Reported measurements

| compound | unit cell volume [Å³], experimental |
|---|---|
| Li17Ag3Sn6 (P31m, Z = 1, 223 K, diffraction) | 479.1 |
| Cu2H3C3I2N3 (Cmc21, 52 atoms per cell, 150 K, diffraction) | 821.3 |
| NiS2 (Pa-3, 12 atoms per cell, diffraction) | 184 |
| TiO (P-62m, 6 atoms per cell, single crystal, X-ray diffraction) | 62.14 |
| ZrCr5P3 (P21/m, Z = 2, 293 K, diffraction) | 236.4 |
| YInAu (Fe2P type, P-62m, Z = 3, sample contained a second phase, X-ray powder diffraction) | 199.9 |
| CrO(OH) (α, rhombohedral, R-3m, hexagonal axes, Z = 3, neutron powder diffraction) | 102.8 |
| PdSe2 (Pbca, Z = 4, powder) | 259 |